DFT results

- Ta4AlSiB4 [P2/c]: DFT (r2SCAN) formation energy per atom -0.68 eV atom⁻¹
- Mo2Ti2C3N [R-3m]: hybrid DFT (HSE06) DOS within ~0.2 eV of E_F 0.241 states/eV per atom
- ScAmSb [P4/nmm]: r²SCAN+rVV10 interband ε_2 averaged over 800–2500 nm 14
- CaNaAsO4 [Pnma]: DFT (r2SCAN) static relative permittivity 6.2
- epsilon-SnCu3 [Pmmn]: DFT (r2SCAN) ρλ along the worst axis 10.6 ×10⁻¹⁶ Ω m²
- C8H9NSe [P-1], +0.75% biaxial strain in the (001) plane: r²SCAN+D3(BJ) (remark: doubtful) harmonic average of the effective mass of holes over crystal directions 3.346 mₑ
- AgBa2SbO6 [I4/m], +2.4% strain applied along the [001] axis: DFT (r2SCAN) (remark: doubtful: two programs disagree under PBEsol) harmonic average of the effective mass of holes over crystal directions 2.544 mₑ
- Ba2ZrWO6 [I4/mmm]: r²SCAN+U ratio of bulk modulus to shear modulus 2.82, compressional wave velocity 5.82 km/s, speed of sound (transverse waves) 2.86 km/s, average sound speed v_avg 3.21 km/s, Debye temperature θ_D 394 K, amorphous limit of the lattice thermal conductivity 1.1 W/(m K)
- ZnCuHf [P-6m2]: DFT (r2SCAN) Fermi-level DOS including spin-orbit effects 0.73 per eV per atom, spin-orbit-corrected cohesive energy E_coh 3.99 eV atom⁻¹
- La20Al20O60 glass (at.%), N replacing O (N_O), average over sites: hybrid DFT (HSE06) (remark: this method failed its lab check; a learned potential made the glass) (1+/0) CTL above the VBM 1.93 eV, (1+/0) CTL below the CBM 3.34 eV, (0/1−) CTL above the VBM 1.98 eV, (0/1−) CTL below the CBM 3.29 eV, (1+/1−) CTL above the VBM 1.96 eV, (1+/1−) CTL below the CBM 3.31 eV
- BiSb (bismuth antimonide) [C2/m]: r²SCAN+D4 formation energy per atom 0.04 eV atom⁻¹
- Sn2CoSc8 [Immm]: DFT (r2SCAN) avg. Bader charge (Sc) 1.08 e, avg. Bader charge (Co) -3.39 e, avg. Bader charge (Sn) -2.64 e
- half-Heusler VCoSn [F-43m]: hybrid DFT (HSE06) clamped-ion dielectric permittivity ε(∞) 24.5, refractive index (RI) 4.95, n_max − n_min 0.000, below-gap reflectance 0.441, electronic polarisability 10.1 Å³ per formula unit
- La2TaN3O [Immm], (100) surface, 9.9 Å film: MACE-MPA-0 (machine-learned potential) γ_surf 1.08 J m⁻²
- MoZnF6(11-20) surface [R-3], 5.2 Å thick film: hybrid DFT (HSE06) (remark: doubtful: it includes the strain energy of another functional's geometry) γ_surf 0.46 J m⁻²
- MgTe (magnesium telluride) [Pm-3n]: r²SCAN+rVV10 cell volume per atom 41.5 A^3/atom; vs experiment: MgTe (P63mc): volume 32.42 Å³/atom (diffraction)